First-principles data

AgFeOF2 (space group Ima2) by r²SCAN+U → volume 12 Å^3/atom
Al4Th (space group Imma, No. 74) by BEEF-vdW → volume 20 Å^3/atom
zinc-blende GaP (space group F-43m), at 1 GPa by PBE+D3 (remark: doubtful) → volume 20 Å^3/atom; vs experiment: GaP (F-43m) at ambient pressure: volume = 20.24 Å³/atom (diffraction)
chalcopyrite GaCuTe2 by DFT-PBEsol → volume 27 Å^3/atom
NaN3 (space group R-3m), started as R3m by DFT-PBEsol → volume 15 Å^3/atom
half-Heusler ZnLiAs, at 4 gigapascals by r²SCAN+rVV10 → volume 16 Å^3/atom
fcc Pt, -0.5% (001) biaxial strain by PET-OMAD-S (machine-learned potential) → volume 15 Å^3/atom; vs experiment: unstrained Pt (Fm-3m): volume = 15.09 Å³/atom (diffraction)
Zr5Sn13O36 (space group P-1) by DFT (r2SCAN) → volume 12 Å^3/atom
NaCl-type SnAs by PET-OMat-S (machine-learned potential) → volume 24 Å^3/atom
Al (space group Fm-3m) by DFT-PBEsol → volume 16 Å^3/atom; vs experiment: volume = 16.41 Å³/atom (diffraction)
Ti2AlC MAX phase (space group P63/mmc) by PET-MAD-S 1.6 (machine-learned potential) → volume 14 Å^3/atom
ordered Ga0.5Al0.5N (space group R3m, No. 160), +1.6% (0001) biaxial strain by DFT-PBEsol → volume 11 Å^3/atom
AlLiSi4O10 petalite by DFT (r2SCAN) → volume 13 Å^3/atom; vs experiment: volume = 13.37 Å³/atom (diffraction)
Rb3As (space group P6_3/m, No. 176) by DFT (r2SCAN) → volume 51 Å^3/atom
OsAl2 (space group I4/mmm) by DFT (LDA) → volume 13 Å^3/atom
CoK3O4 (space group I-42m, No. 121) by r²SCAN+U → volume 18 Å^3/atom
In2CaTe4 (space group I-42m, No. 121) by DFT (r2SCAN) → volume 40 Å^3/atom
C54 TiSi2 (space group Fddd), +1.5% uniaxial strain along [010] by DFT (r2SCAN) → volume 14 Å^3/atom; vs experiment: unstrained TiSi2 (Fddd): volume = 14.14 Å³/atom (diffraction)
Li9Br7Cl2 (space group Fm-3m) by r²SCAN+rVV10 → volume 19 Å^3/atom
ordered HgS0.5Te0.5 (space group P3m1, No. 156) by PET-OMAD-S (machine-learned potential) → volume 30 Å^3/atom
LaCuO3 (space group Pnma) by DFT (r2SCAN) → volume 12 Å^3/atom; vs experiment: LaCuO3 (P4/mmm): volume = 11.59 Å³/atom (diffraction)
InAl2P3 (space group I-4m2) by DFT-PBEsol → volume 22 Å^3/atom
CaTe (space group Cmcm) by DFT-PBE → volume 35 Å^3/atom; vs experiment: CaTe (Fm-3m): volume = 31.93 Å³/atom (diffraction)
Cd2OsC6N6 (space group P-31m, No. 162) by DFT (r2SCAN) → volume 15 Å^3/atom